With DFT-LDA, we obtain for the (110) surface plane of B2 potassium fluoride (6.7 Å film) a calculated minimum direct band gap of 4.781 eV. Measurements on bulk KF (Fm-3m) find a band gap of 10.8 eV. With DFT (r2SCAN), we obtain for Ba6Pd3O (space group Cmc21, orthorhombic) a principal EFG component V_zz at the O site of -0.28 ×10²¹ V/m², a η_Q(O) of 0.57, an O quadrupolar coupling constant C_Q (absolute value) of 0.174 MHz and a highest-frequency O NQR line of 0.049 MHz. With DFT-LDA, we obtain for the (131) surface plane of TmNi2RuBe2 (space group Cmmm, orthorhombic) (no spin) a work function of 4.55 eV. Calculations on TiN(001)/Si(001) interface with interstitial H (0.67×10¹⁴ per cm²) with DFT (r2SCAN) (remark: the contact is strongly strained; an idealized interface; this method failed its lab check) yield a solute segregation energy ΔE_seg referenced to a bulk-like site in Si of -1.81 eV and a ΔE_seg (TiN bulk → interface) of -2.52 eV. With DFT (r2SCAN), we obtain for PdAg4Au4 (space group I4/mmm, tetragonal) a 4d-projected local density of states at the Fermi level per eV per palladium atom of 0.21, a 4d-projected local density of states at the Fermi level per eV per silver atom of 0.051 and a 5d-projected local density of states at the Fermi level per eV per gold atom of 0.075. Calculations on Ba2InOsO6 (space group Fm-3m, cubic) with DFT (r2SCAN) yield a vibrational contribution to the free energy at 50 K of 53 meV/atom, a vibrational contribution to the free energy at 100 K of 51 meV/atom, a vibrational contribution to the free energy at 200 K of 38 meV/atom, a vibrational contribution to the free energy at 298 K of 16 meV/atom, a vibrational contribution to the free energy at 600 K of -89 meV/atom and a vibrational contribution to the free energy at 1000 K of -285 meV/atom. Calculations on ScPd2Pt5 (space group I4/mmm, tetragonal) with DFT (r2SCAN) yield an elastic tensor component C11 of 290 GPa, an elastic tensor component C12 of 191 GPa, an elastic tensor component C13 of 176 GPa, an elastic tensor component C33 of 294 GPa, an elastic tensor component C44 of 91.8 GPa and an elastic tensor component C66 of 103 GPa. With DFT (r2SCAN), we obtain for SrZnSn2 (space group P21/m, monoclinic) a calculated SOC-corrected band gap of 0.00 eV. Calculations on MgCd2Se3 (space group Cmc21, orthorhombic) (bands: hse06, direction: fastest, kelvin: 300, field: 100, length: 50) with ensemble Monte Carlo (on r2SCAN's valleys corrected by HSE06) yield an average electron velocity over the first 50 nm at 100 kV/cm of 2.76 10⁷ cm/s and a MC-simulated electron mobility μ_n along the applied field of 510 cm2/V·s. Calculations on Mn3ZnC (space group Pm-3m, cubic) with DFT (r2SCAN) yield an average phonon frequency of the Mn atoms of 199 cm⁻¹, an average phonon frequency of the Zn atoms of 136 cm⁻¹ and an average phonon frequency of the C atoms of 609 cm⁻¹. With r2SCAN+rVV10, we obtain for Bi2CdF12 (space group P-1) a hole DOS effective mass of 20 m_e, a valence-band effective DOS at 300 K of 2.3e+21 cm⁻³ and an energy separation ΔE to the next valence band of 0.00 eV. With r2SCAN+DMFT at 600 K with a fixed double counting, we obtain for orthorhombic MnNiGe (space group Pnma) (double counting: fixed, kelvin: 600) a magnetic-ion contribution to the states at the poorer edge of the DMFT gap (0 if there is no gap or a wide band sets it) of 0.00 %. With DFT (r2SCAN), we obtain for GdCrOSe2 (space group C2/m, monoclinic) a B/G of 1.82, a P-wave velocity V_P of 4.94 km/s, a transverse elastic wave velocity v_t of 2.78 km/s, a Debye sound velocity v_D of 3.10 km/s, a Debye temperature of 352 K and a κ_ph,min of 0.85 W/(m·K). With DFT (r2SCAN), we obtain for Va(La)[0] in La3Ni2B2N3 (space group I4/mmm, tetragonal) (site 4e at 0 0 0.37, La-rich) a formation energy without structural relaxation of 4.83 eV and a change in total magnetic moment of 0.0 μ_B. With r2SCAN+rVV10 and r2SCAN, we obtain for HgAsP (space group P3m1, trigonal) a Raman shift Δν̃ of the most intense peak of 340 cm⁻¹, a percent area of the most intense Raman band of 51, a Raman scattering efficiency of the most intense mode of 13000 ×10⁻⁹ per cm per sr, a Raman efficiency summed over all modes of 25000 ×10⁻⁹ per cm per sr and an average electronic dielectric constant of 13.65. Calculations on Cd4Be3Si3O12Te (space group P-43n, cubic) with DFT (r2SCAN) (remark: signs depend on the cell's orientation) yield an electronic part of the linear electro-optic coefficient r41 of 0.22 pm/V. Calculations on Rb2Tl2Se3 (space group C2/m, monoclinic) with r2SCAN+rVV10 yield a principal EFG component V_zz at the Rb site of 6.00 ×10²¹ V/m², a η_Q(Rb) of 0.40, a Rb quadrupolar coupling constant C_Q (absolute value) of 19.4 MHz, a highest-frequency Rb NQR line of 9.93 MHz, a principal EFG component V_zz at the Tl site of -18.0 ×10²¹ V/m² and a η_Q(Tl) of 0.06. Calculations on ordered Sn0.75Ge0.25 (space group P-4m2, tetragonal) with DFT (r2SCAN) (remark: without LO-TO splitting) yield an ω_max(Γ) of 214 cm⁻¹. Calculations on interstitial H in YIrF6 (space group R-3) (in the growth that favours it most) with r2SCAN with HSE06 band edges yield a defect formation energy at the valence band maximum (q = +1) of 0.56 eV, a defect formation energy at the valence band maximum (q = 0) of 2.70 eV and a defect formation energy at the valence band maximum (q = -1) of 3.66 eV. With DFT (r2SCAN), we obtain for Sc2Ti3Si4 (space group P41212, tetragonal) (remark: the magnetic order is undecided) a net magnetic moment μ of 0.04 μB per atom. Calculations on the (110) surface plane of Mg3Ir2Ag (space group P4/mmm, tetragonal) (11.2 Å film) with DFT (PBEsol) (remark: doubtful) yield an electronic DOS in a window of about ±0.2 eV centered on the Fermi energy of 0.475 states/eV per atom. With r2SCAN+rVV10, we obtain for CuInI3Br (space group P1, triclinic) a V/N of 35.6 A^3/atom. With r2SCAN+rVV10, we obtain for Nd4S3Br6 (space group C2/c) a bulk modulus of 52 GPa. With r2SCAN+rVV10, we obtain for Fm-3m CoSi2(111) on P-3m1 MgO2H2(0001) (remark: this method failed a lab check: work of separation) a work per unit area to separate the interface into two free surfaces of 0.352 J/m2. Calculations on VRhPtPd (space group P4mm) with hybrid DFT (HSE06) yield a V/N of 14.1 A^3/atom. With DFT (r2SCAN), we obtain for K3Mn2O8 (space group R-3m) a V/N of 15.4 A^3/atom. Calculations on LiZnF4 (space group P21/c, monoclinic) with DFT (r2SCAN) yield a calculated direct band gap of 0.68 eV. With DFT (r2SCAN), we obtain for Co4SnSe8 (space group F-43m, cubic) a NN Co–Se separation of 2.34 Å and a NN Sn–Se separation of 2.55 Å. Calculations on tetragonal SrMoO4(001) covered by monoclinic Y2MoO6(100) with r2SCAN+rVV10 with HSE06 band edges yield a barrier height for holes going from Y2MoO6 to SrMoO4 of 1.27 eV and a barrier height for electrons going from SrMoO4 to Y2MoO6 of -0.58 eV. Calculations on Zn2CrWO6 (space group P21/c, monoclinic) with r2SCAN+U yield a bulk modulus of 217 GPa. With r2SCAN+rVV10 shifted to the HSE06 gap, we obtain for C17H9ClO3 (space group P-1, triclinic) a zero-frequency electronic refractive index of 1.85, an ε_inf of 3.43, a refractive index at 589 nm of 1.93, an optical birefringence (λ → ∞) of 0.274, an optical anisotropy Δn (589 nm) of 0.321 and an Abbe value of 13. With DFT (r2SCAN), we obtain for SrCu3 (space group R-3m, rhombohedral) a nearest-neighbour Cu–Cu distance of 2.44 Å and a NN Sr–Cu separation of 2.97 Å.